Simulation summary

| Compound | Symmetry | System | Functional | Remark | Result | expt. |
|---|---|---|---|---|---|---|
| Y2MnF8 | C2/m | - | r2SCAN+U and HSE06 | - | static k value 13 | - |
| ordered Cs0.25K0.25Na0.5HgP | I4mm | - | N12 | - | E_form 0.0 eV/atom | - |
| LaIrCoP2 | I-4m2 | neutral Ir-on-La antisite, 25-atom cell, from the pure elements | PBEsol | - | defect formation enthalpy ΔHf 4.2 eV | - |
| V2CoGa | P4/mmm | - | r²SCAN | - | CIE L* 80; a* value 2; b* value -1; C*ab 2 | - |
| W5SiB2 | I4/mcm | - | r²SCAN | - | CIE L* 84; a* value 0.00; b* value 14; C*ab 14 | - |
| Mg3Si9B36C | R3m | - | r²SCAN | - | electron–LO-phonon coupling constant αe 1.05; electron polaron binding energy Ep 22 meV; m*_pol (electron) 0.49 m0; αh 1.59; hole polaron stabilization energy 34 meV; effective mass of the hole polaron 1.2 m0 | - |
| chalcopyrite silver aluminum selenide | I-42d | at 1.5 GPa | PBEsol | - | computed VBM–CBM gap 1.1 eV | AgAlSe2 (I-42d) at ambient pressure: band gap = 2.7 eV (powder, diffuse reflectance) |
| α-tantalum | - | at T = 300 K | r²SCAN | metallic, and in good metals electrons carry most of the heat; the lattice part leaves out scattering by electrons, so may be too high | electronic heat conductivity λe at 300 K by the Wiedemann–Franz–Lorenz law 51 W/(m·K); κph 93 W/(m·K); lattice contribution to thermal conductivity in the isotopically pure limit 93 W/(m·K); lattice thermal conductivity of a polycrystal with 100 nm grains 45 W/(m·K); lattice thermal diffusivity (D_lat) 42 mm²/s; volumetric heat capacity at constant volume 2.23 MJ/(m³ K); anharmonic phonon line width in % of frequency (heat-capacity-weighted average) 0.25 | thermal conductivity = 54.4 W/(m K) (annealed) |
| LaRuRhGa2 | I-4m2 | - | r²SCAN | - | electron-phonon resistivity at 300 K 54 μΩ·cm | - |
| B2 ScCd | Pm-3m | - | r²SCAN | - | compression modulus 74 GPa | - |
| SrSn3O4 | P-62c | - | HSE06 | - | net spin moment 0.0 Bohr magnetons per atom | - |
| MgZrPdAg | F-43m | - | TM | - | cell volume per atom 18 A^3/atom | - |
| KPbCl3 | Pnma | - | r2SCAN+rVV10 | - | energy relative to the most stable decomposition products 33 meV per atom | - |
| amorphous Ge22As19Se31Te28 | - | - | r2SCAN with HSE06's shift | a learned potential made the glass; this method failed a lab check: Tauc gap, between like materials | computed optical band gap Eg from the Tauc plot 1.027 eV | - |
| RbTmO2 | R-3m | at T = 600 K | r²SCAN | - | κL,a 4.9 W/(m·K); lattice thermal conductivity κl in the b direction 4.9 W/(m·K); phonon thermal conductivity parallel to c 2.4 W/(m·K) | - |
| a-Nd0.9La0.1O1.5/4H-SiC gate stack | - | - | r²SCAN | a learned potential made the glass | gate dielectric density 6.511 g cm⁻³; insulator ε∞ 4.153 | - |
| Mg6TiO8 | Fm-3m | - | HSE06+BSE | - | EB of the lowest-lying direct exciton 1.841 eV; energy of the lowest optically active exciton 3.792 eV; index of refraction at 589 nm (excitons included) 1.905 | - |
| rhombohedral antimony selenide | R-3m | free carriers (electrons) | r2SCAN + spin-orbit coupling | The undoped crystal's own electrons and holes change the coefficient by 10 μV/K or more up to 10¹⁸ per cm³ at 300 K, up to 10¹⁹ at 600 K and up to 10¹⁹ at 900 K, and the second set's often at heavier doping and lower temperature too. Those values, of which some even have their sign reversed, hang on the gap, and on giving electrons and holes the same relaxation time. r2SCAN usually makes a gap too narrow. HSE06 gives these bands a gap of 0.19 eV | (S²σ/τ)_max at T = 300 K subject to abs(S) ≥ 100 μV/K 1.4 ×10¹⁰ W/(m K² s); (S²σ/τ)_max at T = 600 K subject to abs(S) ≥ 100 μV/K 9.3 ×10¹⁰ W/(m K² s) | - |
| Pt5AgP | P4/mmm | - | r²SCAN | - | unscreened free-carrier plasma energy ħω_p 5.49 eV; smallest principal Drude plasma energy ħω_p 5.36 eV; localized surface plasmon resonance quality factor −ε1/ε2 at 633 nm 0.45; percentage of solar radiation absorbed by an opaque slab 34 %; T_lum (film thickness 10 nm) 21 %; interband ε2 averaged over 800–2500 nm 39 | - |
| Cu2CdSiSe2S2 | Fmm2 | at T = 300 K | r²SCAN | - | cubic anharmonic force as a percentage of the harmonic force at classical thermal displacements 20; 4ph percentage of the scattering rate of heat-carrying modes 17; coherence contribution to lattice thermal conductivity in percent 3 | - |
| Yb2(CN2)3 | R-3c | - | HSE06 | - | computed VBM–CBM gap 3.3 eV | - |
| ordered Cs0.5K0.5HBr2 | I422 | - | PBEsol | - | static k value 10 | - |
| ordered Zr0.5Ti2.5C2 | P3m1 | - | PBEsol | - | E_form -0.7 eV/atom | - |
| C12H14Cl2N2OSZn | P-1 | - | r2SCAN+rVV10 | - | electric field gradient Vzz at Zn 4.73 ×10²¹ V/m²; zinc electric field gradient (EFG) asymmetry parameter 0.66; Zn quadrupolar coupling magnitude 13.9 MHz; position of the highest-frequency peak in the zinc NQR spectrum 3.90 MHz; electric field gradient Vzz at O 16.9 ×10²¹ V/m²; oxygen electric field gradient (EFG) asymmetry parameter 0.09 | - |
| HfTi3O8 | P-1 | Cr on Hf's site | HSE06 | - | (2+/+) defect level above the top of the valence band 0.49 eV; (2+/+) defect level below the bottom of the conduction band 3.57 eV; (+/0) defect level above the top of the valence band 0.85 eV; (+/0) defect level below the bottom of the conduction band 3.21 eV; (0/−) defect level above the top of the valence band 1.59 eV; (0/−) defect level below the bottom of the conduction band 2.47 eV | - |
| CdAu4As2 | R-3m | - | HSE06 | doubtful: it includes the strain energy of another functional's geometry | E_form 0.1 eV/atom | - |
| CrRu5B12 | P-62m | spin-orbit: if heavy | r²SCAN | - | logarithmic average phonon frequency ω_log 34.7 meV; product λ⟨ω²⟩ of EPC constant and mean square phonon frequency in r2SCAN, with any SOC correction 431 meV² | - |
| lutetium oxyiodide | P4/nmm | using the NpOI cell parameters | r2SCAN+D3(BJ) | - | stiffness matrix element C33 19.45 GPa; stiffness matrix element C44 8.33 GPa; VRH Poisson's ratio 0.146 | - |
| LaLuCl2Br4 | C2 | - | LDA | - | computed VBM–CBM gap 3.8 eV | - |
| PdAuAgCu | P4mm | (110) surface, 8.1 Å thick | PBEsol | doubtful | work function φ 4.9 eV | - |
| Th2Zn2In | Cmmm | - | r²SCAN | - | hyperbolic bandwidth 0.00 eV; interband ε2 averaged over 800–2500 nm 45 | - |
| CuMn3O8 | R-3m | - | r2SCAN+U+rVV10 | - | PDOS(EF) of copper 3d orbitals per eV per atom of Cu 0.31; PDOS(EF) of manganese 3d orbitals per eV per atom of Mn 0.054; PDOS(EF) of oxygen 2p orbitals per eV per atom of O 0.20 | - |